First-principles data

compound	space group	system	theory	remark	result	measured
wurtzite GaN	P63mc	B on Ga's site next to interstitial Ga	HSE06 hybrid DFT	B_Ga–Ga_i(+3) has rearranged away from the named sites	binding energy E_b for p-type limit, E_F = E_v (positive means attraction) 3.27 eV; binding energy E_b for E_F = E_v + E_g/2 (positive means attraction) 3.31 eV	-
SbI	#12	-	HSE06 hybrid DFT	-	calculated minimum direct energy gap 1.34 eV	-
SiSe2	I4/mcm	Se vacancy	r2SCAN+rVV10 with HSE06 band edges	-	zero-phonon line (ZPL) for hole capture at q = -1 2.33 eV; reorganization energy for hole capture by the q = -1 defect 0.43 eV; average vibrational quantum for hole capture by a center of charge -1 26 meV; lower limit of the Huang-Rhys parameter for hole capture at q = -1 16.7; classical activation barrier to radiationless hole capture at a centre of charge -1 2.11 eV; luminescence peak if a centre of charge -1 captures a hole radiatively 1.90 eV	-
NbRu2Ni	#123	vanadium substitutional on Nb, 1 of 8 replaced	r2SCAN meta-GGA	-	mean density of states in a window of roughly ±0.4 eV centred on E_F 0.776 states/eV per atom	-
P63/mmc MoTe2(0001) with a Fm-3m HfN(100) overlayer	-	-	r2SCAN+rVV10	-	smallest cross-interface atomic separation 3.08 Å; interfacial dipole -2.00 eV	-
SrLaPd2Ge4	#38	-	r2SCAN meta-GGA	-	absolute value of the nuclear quadrupole coupling constant of lanthanum 22.6 MHz; La NQR frequency ν_NQR (highest line) 4.54 MHz	-
LaNbS4	#14	-	r2SCAN+rVV10	-	atomic volume 22 Å^3/atom	-
BaTeO4	Pbcn	-	r2SCAN meta-GGA	-	energy above hull (E_hull) 0.0 meV atom⁻¹; E_coh 4.56 eV/atom; ρ 5.28 g/cc; DFT+SOC formation energy -1.937 eV/atom	-
MgMnTe2	P-4m2	temperature: 300	Boltzmann equation in the hybrid HSE06	without scattering by spins	average κ_L at 300 K (HSE06, BTE) 12.13 W m⁻¹ K⁻¹; min. principal κ_L (300 K, BTE, HSE06) 11.80 W m⁻¹ K⁻¹; anisotropy factor κ_lat(max)/κ_lat(min) at T = 300 K from the BTE with the HSE06 hybrid functional 1.08	-
bromellite (BeO)	-	ε_biax = +1% in the (10-10) plane	rMS-RPBEl	-	calculated electronic band gap 7.6 eV	unstrained BeO (P63mc): band gap = 10.6 eV
HgCdSe2	#156	absolute temperature 300 K	r2SCAN+rVV10	-	lattice thermal conductivity κ_L of an individual 100 nm crystallite along the a axis 0.80 W m⁻¹ K⁻¹; single-grain lattice thermal conductivity κ_l (b axis, 100 nm grain) 0.80 W m⁻¹ K⁻¹; c-axis lattice thermal conductivity of a single 100 nm grain 0.53 W m⁻¹ K⁻¹	-
CuInTe2	#122	-	r2SCAN meta-GGA	-	atomic volume 30 Å^3/atom	volume = 29.33 Å³/atom (diffraction)
TiPdAl	#194	-	SG4	-	E_f -0.7 eV/atom	-
Cd5OS4	#119	-	DFT (PBEsol)	-	bulk modulus B 68 GPa	-
Cd3Ni4Si	P4/mmm	at 9 GPa	r2SCAN meta-GGA	-	atomic volume 13 Å^3/atom	-
NaAgSnSe3	P21/m	-	r2SCAN+rVV10	-	electric field gradient (EFG) V_zz at sodium nuclei 0.61 ×10²¹ V/m²; asymmetry parameter of the electric field gradient at Na 0.37; absolute value of the nuclear quadrupole coupling constant of sodium 1.55 MHz; Na NQR frequency ν_NQR (highest line) 0.790 MHz; electric field gradient (EFG) V_zz at silver nuclei -4.66 ×10²¹ V/m²; asymmetry parameter of the electric field gradient at Ag 0.03	-